Computed values

MgZnSi2Sb3P (space group P1, no. 1), -0.8% uniaxial strain parallel to [001]
functional: PET-MAD-S 1.6+D3(BJ) (machine-learned potential)
lowest optical phonon at the zone centre (negative if imaginary): 59.60 cm⁻¹

CaTaNO2 (space group I4/mcm, no. 140)
functional: DFT-PBEsol
calculated smallest direct gap: 1.273 eV
expt.: CaTaNO2 (orthorhombic perovskite, Pnma): band gap 2.4 eV (powder, diffuse reflectance)

Mg2Al2Te4Se (space group P-3m1, no. 164), +1% uniaxial strain parallel to [1-100]
functional: vdW-DF
remark: without LO-TO splitting
highest zone-center phonon: 385 cm⁻¹

Ta3Re4Al (space group I4/mmm, no. 139), (116) facet
functional: DFT-r2SCAN
surface energy: 3.3 J/m²

CuAl5 (space group P4/mmm, no. 123)
functional: DFT-PBEsol
resistivity from phonons at 300 K (in the basal plane): 4.061 μΩ cm
resistivity from phonons at 300 K (along c): 5.621 μΩ cm
electron-phonon coupling constant λ: 0.408
electrons' mean free path at 300 K: 15.12 nm

GdNi (space group Cmcm)
functional: DFT-r2SCAN
volume: 20 Å³ per atom
expt.: volume 20.66 Å³/atom (diffraction)

MnNi5 (space group Cmmm, no. 65)
functional: DFT-r2SCAN
interband ε2 (3 eV): 15
interband ε2 (5 eV): 5.9

Np2ONS (space group P3m1, no. 156)
functional: DFT-r2SCAN
electron density of states mass: 13 m_e
effective density of conduction states at 300 K: 1.1e+21 per cm³
distance to the next conduction band of its spin: 0.04 eV
distance to the conduction bottom of the other spin: 0.36 eV
hole mass: 47 m_e
hole density of states mass: 34 m_e